Computed values

- tetragonal GeSi<sub>4</sub> (I-4m2, No. 119), under 0.5 GPa pressure: HSE softest optical mode frequency at q = 0 (negative if unstable) 89.08 cm⁻¹
- hexagonal Ca<sub>3</sub>SiO<sub>5</sub> (P6<sub>3</sub>mc, No. 186): r²SCAN in-plane (ab) electron effective mass 0.52 m_0, m<sub>e</sub>* along c 0.48 m_0
- tetragonal BaPd<sub>2</sub>Al<sub>2</sub> (I4/mmm, No. 139): r²SCAN theoretical E<sub>g</sub> 0.0 eV
- MnSi (P21/c): r²SCAN density of electronic states at ε<sub>F</sub> 0.46 per eV per atom
- hexagonal SrO (P6<sub>3</sub>/mmc, No. 194): vdW-DF2 atomic volume 22 A^3/atom; vs experiment: SrO (Fm-3m): volume 17.19 Å³/atom (298 K, diffraction)
- orthorhombic Mn<sub>2</sub>CoSn (Imm2, No. 44), V<sub>Sn</sub>[0], in the tin-rich limit: r²SCAN (remark: ends as Co on Sn's site beside a vacancy of Co) formation energy before geometry optimization 1.95 eV, total moment difference (final − initial) 0.6 μB
- tetragonal Ta<sub>5</sub>Mn<sub>4</sub>Ni (P4/mmm, No. 123): r²SCAN ρ 13.88 g/cm^3, mean nearest-neighbour distance 2.633 Å, lattice parameter along the a axis 3.051 Å, c-axis length 15.20 Å, average of the 8 shortest interatomic distances from the Ni site 2.652 Å
- trigonal Ga<sub>2</sub>TeS (P-3m1, No. 164), applied [1-100]–[0001] shear of +2.25%: evGW0@r2SCAN theoretical direct band gap 1.850 eV